Computed values

Compound  Symmetry  Case  experiment  Theory  Remark  Result
Fm-3m BaS(100)/P4/nmm BiOF(001) interface  -  -  -  r2SCAN+rVV10 with HSE06 band edges  -  E_v(film) - E_v(substrate) 2.04 eV
SrPdAgGe2  I-4m2  -  -  r²SCAN  -  CIE 1976 lightness 73; color coordinate a* 8; CIELAB b* (+ yellow, − blue) 8; CIELAB chroma C* 11
rock-salt EuTe  Fm-3m  -  volume = 35.68 Å³/atom (diffraction)  HSE06+D3  -  mean atomic volume 34 Å³/atom
AlNbN2  P6_3/mmc  -  -  r2SCANh  -  calculated smallest direct band-gap energy E_g,dir 1.98 eV; calculated fundamental gap including spin–orbit effects 1.53 eV; calculated density 6.55 g cm⁻³; energy relative to competing phases 81 meV per atom
Sn2H2Cl4  P2_1/c  external pressure of 2 GPa  -  HSE06+BSE  -  E_b (lowest direct exciton) 0.595 eV; index of refraction n at a wavelength of 589 nm accounting for electron-hole attraction 2.232
VPdGe  P-62m  -  -  MACE-MPA-0 (machine-learned potential)  not the ground state; doubtful: it relaxed to a cell whose proportions differ from the given one's by over 8%  elastic stiffness c44 93.08 GPa; VRH Poisson's ratio 0.320; speed of sound (longitudinal, polycrystalline) 5.212 km/s; v_t (polycrystal) 2.682 km/s; Debye temperature Θ_D from the average sound velocity 363.4 K
Al2GeSe  I-42d  Se self-interstitial, at the chemical potential limit most favorable to the defect  -  r2SCAN with HSE06 band edges  further charges may be stable  defect formation enthalpy with the Fermi energy at midgap 2.87 eV
Y3NS3  P2_1/c  -  -  HSE  -  calculated smallest direct band-gap energy E_g,dir 3.26 eV; calculated fundamental gap including spin–orbit effects 3.19 eV
ZrV6Ge6  P6/mmm  -  -  r²SCAN  -  R at λ = 450 nm 45 %; R at λ = 550 nm 48 %; R at λ = 633 nm 50 %; R at λ = 650 nm 50 %
Fe14CoAl  Cmmm  -  -  r²SCAN  -  average net Bader charge per Fe atom -0.07 e; average net Bader charge per Co atom -0.29 e; average net Bader charge per Al atom 1.33 e
SrHgC2O6  R-3  -  -  DD-RSH-CAM  -  calculated minimum direct band gap 6.494 eV
InAlTe3  Cc  Te self-interstitial  -  r2SCAN+rVV10 with HSE06 band edges  -  zero-phonon line energy E_ZPL for capture of a hole by the defect with charge -2 1.25 eV; Franck-Condon shift d_FC for capture of a hole by a center of charge -2 0.77 eV; free-to-bound emission peak (radiative hole capture, initial q = -2) 0.49 eV; emission FWHM at 300 K for hole capture in charge state -2 0.47 eV
C10H10N4O  P-1  -  -  r2SCAN+rVV10  -  electron effective mass along an axis tilted 19 degrees from [110] 14 m_0; electron effective mass along an axis tilted 13 degrees from [1−10] 26 m_0
BaSrSc2Te6  Cm  -  -  optB88-vdW  -  ΔE_f -1.3 eV atom⁻¹
SrInF5  P-1  -  -  PET-MAD-S 1.6 (machine-learned potential)  without LO-TO splitting  ω_max(Γ) 495 cm-1
Mn3Pd7  C2/m  (510) surface  -  r²SCAN  on (510), S next to Mn, H to Pd, at a higher saddle than the lowest, with the bond at 1.50 Å  E_TS for H2S dissociation in r2SCAN -0.459 eV
TiTeS  P3m1  -  -  r2SCAN+rVV10  -  ε_2^inter(3 eV) 7.2; ε_2^inter(5 eV) 6.1
Rh7Co2  P-31m  -  -  GGA-PBEsol  not the ground state; without LO-TO splitting  ω_max(Γ) 258 cm-1
BaSr3Pd  I4mm  -  -  GGA-PBEsol  -  ΔE_f -0.3 eV atom⁻¹
V4MoS8  P6_3/mmc  -  -  r²SCAN  -  unscreened plasma frequency 0.73 eV; √⟨v_F²⟩ 2.50 ×10⁵ m/s; electrical resistivity times electron MFP 247 ×10⁻¹⁶ Ω m²; ω_p,min 0.63 eV; maximum plasma frequency 0.91 eV; resistivity × MFP along the best axis 179 ×10⁻¹⁶ Ω m²
half-Heusler ThRhSb  -  (110) surface, d_slab = 9.4 Å  -  TASK  -  surface electron affinity 2.5 eV
Ca3Gd2Sb3O14  C2/m  -  -  r²SCAN  -  net spin moment 0.6 μ_B/atom
SrCu2(BO3)2  I4/mcm  -  -  r²SCAN  -  in-plane (ab) hole effective mass 3.3 m_0
Ca2CrNbO6  C2/m  -  -  GGA-PBEsol  doubtful  harmonic mean of the directional hole effective masses 3.160 m_0
FePa(PO4)2  P-1  -  -  r2SCAN+U  -  mean atomic volume 13 Å³/atom
TiFeGa2  P4/mmm  -  -  r²SCAN  -  ρλ figure of merit along the worst transport axis 37.4 ×10⁻¹⁶ Ω m²
P3221 SiO2(01-11) on Cmcm InI(010)  -  -  -  r2SCAN+rVV10  -  d_min (film–substrate) 2.12 Å
HfZr4C4  I4/m  -  -  r²SCAN  -  calculated density 7.54 g cm⁻³; energy relative to competing phases 36 meV per atom; cohesion energy 7.56 eV atom⁻¹; D(E_F) 0.24 per eV per atom
Fe2P5O16  P2/c  -  -  HSE  -  calculated smallest direct band-gap energy E_g,dir 0.47 eV
BaPdZn2  R-3m  biaxially strained by +3.6% in the (0001) plane, cell otherwise fixed  -  HSE12s+SOC  -  calculated band gap E_g 0.0 eV
MnIn2Ti2S6  C2/m  -  -  r²SCAN  -  size of the In NMR quadrupolar coupling C_Q 72.5 MHz; highest In NQR frequency 12.0 MHz; V_zz at the Ti nucleus -1.36 ×10²¹ V/m²; asymmetry parameter of the electric field gradient at Ti 0.82; size of the Ti NMR quadrupolar coupling C_Q 8.09 MHz; highest Ti NQR frequency 1.61 MHz
Li2AlInSeS3  P1  -  -  r²SCAN  -  average distance between In and its 4 nearest neighbours 2.504 Å